Computed values

With r2SCAN meta-GGA, we obtain for Ti8GeSi7 [P-1] (at 300 K) a median mean free path (MFP) of heat-conducting phonons of 80 nm, a median phonon group velocity (heat-carrying modes) of 4.2 km/s and a median relaxation time of heat-carrying phonons of 17 ps.

With HSE06 hybrid DFT, we obtain for NaCsTeCl<sub>6</sub> [P312, trigonal] a calculated smallest direct gap of 3.99 eV, a calculated energy gap including spin-orbit interaction of 3.55 eV and a calculated E<sub>g</sub>^dir (with SOC) of 3.61 eV.

With r2SCAN meta-GGA, we obtain for VNi4Ru [Cmcm] a Ru quadrupolar coupling constant C<sub>Q</sub> (absolute value) of 42.5 MHz and a position of the highest-frequency peak in the ruthenium NQR spectrum of 12.7 MHz.

Calculations on TcTiO<sub>4</sub> [P1, triclinic] with r2SCAN+U yield a mass density of 5.90 g cm⁻³ and an energy above the convex hull of competing phases of 145 meV atom⁻¹.

Calculations on Pd<sub>7</sub>Zr<sub>3</sub>Si<sub>4</sub> [C2/m, monoclinic] with r2SCAN meta-GGA yield a DOS at E<sub>F</sub> of 0.49 per eV per atom.

With PBEsol+DMFT, we obtain for VTa<sub>2</sub>C<sub>3</sub> [P-3m1, trigonal] a highest long-lived on-site d-electron moment in the paramagnetic (PM) phase of 0.207 Bohr magnetons, a largest instantaneous d-shell moment m<sub>inst</sub> of 1.773 Bohr magnetons and a quasi-particle mass in units of the bare band mass of 1.142.

With r2SCAN meta-GGA, we obtain for NbCaO<sub>3</sub> [P-1, triclinic] a stiffness matrix element C<sub>11</sub> of 237 GPa, a stiffness matrix element C<sub>12</sub> of 118 GPa, a stiffness matrix element C<sub>13</sub> of 86.2 GPa, a stiffness matrix element C<sub>22</sub> of 243 GPa, a stiffness matrix element C<sub>23</sub> of 90.1 GPa and a stiffness matrix element C<sub>33</sub> of 211 GPa.

With r2SCAN meta-GGA, we obtain for Rh<sub>2</sub>CaB<sub>2</sub> [Fddd, orthorhombic] an electron–phonon mass-enhancement parameter λ of 0.22, a relative contribution of the three lowest phonon branches to λ of 20 %, a superconducting T<sub>c</sub> of 0.00 K, an anisotropic T<sub>c</sub> of 0.00 K, a renormalized Sommerfeld coefficient γ<sub>0</sub>(1 + λ<sub>ep</sub>) of 2.2 mJ/(K² mol of formula units) and a D(E<sub>F</sub>) including both spins of 0.15 per eV per atom.

With r2SCAN meta-GGA, we obtain for In<sub>3</sub>PAs<sub>2</sub> [Imm2, orthorhombic] a formation energy from the elements of -0.38 eV atom⁻¹.

Calculations on PaBaNaO<sub>4</sub> [Imma, orthorhombic] with r2SCAN meta-GGA yield a volume of 18.4 Å^3/atom.

Calculations on Zn<sub>2</sub>Pt<sub>8</sub>Ge [C2/m, monoclinic] with r2SCAN meta-GGA yield a perceptual lightness L* of 82, a CIELAB a* (+ red, − green) of 0.00, a CIELAB b* (+ yellow, − blue) of 3 and a chroma (C*<sub>ab</sub>) of 4.

With r2SCAN meta-GGA, we obtain for Ir<sub>2</sub>MnTi [Fm-3m, cubic] a Fermi-level density of states g(E<sub>F</sub>) in the presence of SOC of 0.13 per eV per atom and an E<sub>coh</sub> with spin-orbit coupling of 5.93 eV atom⁻¹.

With MN12-SX, we obtain for Ga4TeSeS2 [P3m1] (1 + 1 superlattice) a calculated energy band gap of 1.25 eV.

Calculations on AlNaRb<sub>2</sub>Cl<sub>6</sub> [Fm-3m, cubic] with DFT-LDA yield a volume of 23.8 Å^3/atom.

Calculations on InBiBa<sub>4</sub>O<sub>8</sub> [Cmmm, orthorhombic] with r2SCAN + SOC yield a spin-splitting energy ΔE (VB) of 0.00 meV, a coefficient α of the SOC-induced valence-band spin splitting of 0.00 eV Å, a conduction-band spin splitting of 0.00 meV and a linear spin-splitting coefficient of the conduction band of 0.00 eV Å.

With r2SCAN+rVV10, we obtain for Bi<sub>4</sub>PtIr [P2/m, monoclinic] an interband ε<sub>2</sub> at 3 eV of 14 and an interband ε<sub>2</sub> at 5 eV of 5.8.

Calculations on Fm-3m Na2O(110) on P-4m2 CdZnTe2(100) [zincblende (110)] with r2SCAN+rVV10 with HSE06 band edges yield a valence band step from the substrate to the film of -1.19 eV and a conduction band step from the substrate to the film of 0.88 eV.

With r2SCAN+rVV10, we obtain for Ga2Te2S [Cc] a ΔE<sub>hull</sub> of 33 meV atom⁻¹, a crystal binding energy relative to isolated atoms of 3.33 eV atom⁻¹, a mass density of 4.97 g cm⁻³ and a spin-orbit-corrected formation energy per atom of -0.497 eV atom⁻¹.

Calculations on SnAc<sub>2</sub>Cl<sub>2</sub> [P-3m1, trigonal] with r2SCAN+rVV10 yield an electron effective mass of 0.40 m0.

With r2SCAN with HSE06 band edges, we obtain for N substituting for S (N<sub>S</sub>) in GaAgGeS<sub>4</sub> [I-4, tetragonal] (at the allowed chemical potentials that minimize its formation energy) a defect formation energy at mid-gap of 2.52 eV.

Calculations on Sr2Ca5Zn2As2Se6 [P-3m1] with G0W0 with spin-orbit coupling yield a calculated energy band gap of 1.71 eV.

With r2SCAN+rVV10, we obtain for ZrBi<sub>2</sub>O<sub>5</sub> [P4<sub>2</sub>/n, tetragonal] a total magnetic moment per atom of 0.00 μB/atom.

With r2SCAN+rVV10, we obtain for BiScSe3 [R3m] (at 600 K) an ω at 50% κ<sub>ph</sub> accumulation (100 nm grains) of 42 cm-1 and an ω at 90% κ<sub>ph</sub> accumulation (100 nm grains) of 100 cm-1.

Calculations on CdAuNi<sub>2</sub> [P4/mmm, tetragonal] with PET-MAD-S 1.6 (machine-learned potential) yield a volume of 14.2 Å^3/atom.

Calculations on Rh<sub>7</sub>Mg<sub>4</sub>As<sub>6</sub> [Im-3m, cubic] with r2SCAN meta-GGA yield an unscreened plasma frequency of 2.5 eV, a root-mean-square Fermi velocity of 0.34 ×10⁶ m/s, a D(E<sub>F</sub>) including both spins of 0.33 per eV per atom, an electron–phonon mass-enhancement parameter λ of 0.33, a transport e-ph coupling strength (λ<sub>tr</sub>) of 0.34 and a phonon energy ħω where cumulative λ<sub>tr</sub>(ω) reaches λ<sub>tr</sub>/2 of 18 meV.

With r2SCAN meta-GGA, we obtain for beta-AuTi<sub>3</sub> [Pm-3n, cubic] a formation energy from the elements of -0.40 eV atom⁻¹.

Calculations on Ga<sub>9</sub>Rh<sub>2</sub>Y<sub>3</sub> [Immm, orthorhombic] with r2SCAN meta-GGA yield an EFG V<sub>zz</sub> (Rh) of -1.77 ×10²¹ V/m² and a quadrupole asymmetry parameter for rhodium of 0.46.

Calculations on the (0001) facet of Nb<sub>4</sub>Sr<sub>5</sub>O<sub>15</sub> [P-3c1, trigonal] (Sr termination above 3 O) with r2SCAN meta-GGA yield a tensile surface stress τ averaged over in-plane directions of -0.9 N/m.

Calculations on cubic K2SnCl6 [Fm-3m] with BLYP yield an electron effective mass of 0.56 m0.

Calculations on an Y<sub>2</sub>GeO<sub>5</sub> (20-1)/P (010) heterostructure with r2SCAN+rVV10 with HSE06 band edges yield a valence band step from the substrate to the film of -4.18 eV and a conduction band step from the substrate to the film of 1.29 eV.

With r2SCAN, at 300 K with vibrations, we obtain for chalcopyrite CuAlS2 [I-42d] a mean atomic volume at T = 300 K (r²SCAN, lattice vibrations included) of 18.55 Å^3/atom. In experiments on it, the volume is 18.38 Å³/atom (diffraction).

With r2SCAN+rVV10, we obtain for K3CrPu2Te6 [C2/m] a m<sub>h</sub>* (∥ b) of 0.19 m0, a m<sub>h</sub> at 4° to [100] of 0.44 m0 and a hole effective mass at 4° from the normal to the ab plane of 4.1 m0.